Formula  Symmetry  System  Functional  Result  measured
B2 PdCu  Pm-3m  -1% uniaxial strain along [110]  r2SCAN  computed E<sub>gap</sub> 0.00 eV  unstrained PdCu (Pm-3m): band gap 0 eV (metallic, no gap)
AlHSiSr  P3m1, trigonal  -  HSE06  computed minimum direct energy gap 1.75 eV; calculated density 3.14 g/cm3; decomposition energy (negative if stable) -55 meV atom⁻¹  -
Cl<sub>10</sub>Sc<sub>5</sub>Y<sub>2</sub>  C2/m, monoclinic  -  r2SCAN  calculated density 2.81 g/cm3; decomposition energy (negative if stable) 30 meV atom⁻¹; E<sub>coh</sub> per atom 4.43 eV atom⁻¹; density of states at the Fermi energy 0.27 per eV per atom  -
NaNiTiF7  Imma  -  r2SCAN  E<sub>f</sub> -3.13 eV atom⁻¹  -
high-pressure Ama2 BH<sub>4</sub>Li  -  -  PBE  computed minimum direct energy gap 6.33 eV  -
silicon–germanium with 10% germanium content, doped with gallium to 10^19.5 atoms/cm³ and tin to 10^20 atoms/cm³ and grown at 900 °C in a hydrogen ambient of 10^0 bar  -  -  VASP (PBEsol with hybrid band edges)  log₁₀(p/cm⁻³) 19.50; thermal ionisation energy of the acceptor 0.0396 eV; base-10 logarithm of the compensating charge per cubic centimeter 14.51; chemical-potential supersaturation -0.0316 eV  -
CaCs<sub>2</sub>F<sub>6</sub>Mo  Fm-3m, cubic  -  r2SCAN  E<sub>f</sub> -2.96 eV atom⁻¹  -
LiMn<sub>2</sub>O<sub>8</sub>P<sub>2</sub>  P1, triclinic  transition: Curie  r2SCAN+U fit to orders  Curie–Weiss temperature Θ<sub>CW</sub> from exchange parameters fitted to magnetic orderings 60 K  -
Al<sub>2</sub>AsP  P-4m2, tetragonal  -  PBEsol  lowest optical-branch frequency at the BZ center (negative for an imaginary mode) 83.79 cm^-1; mean clamped-ion dielectric constant 8.915  -
tetragonal BiIO  -  -  HSE06+D3  computed minimum direct energy gap 2.60 eV; calculated density 8.39 g/cm3  smallest direct gap 1.94 eV (298 K, optical absorption), density 7.92 g/cm³ (tetragonal, 298 K)
FeNb<sub>4</sub>Ru<sub>3</sub>Sb<sub>4</sub>  P-43m, cubic  -  PBEsol  volume 18.6 Å³/atom  -
CaZn2P2  P-3m1  -  r2SCAN+rVV10  calculated density 4.11 g/cm3; E<sub>coh</sub> per atom 3.38 eV atom⁻¹  -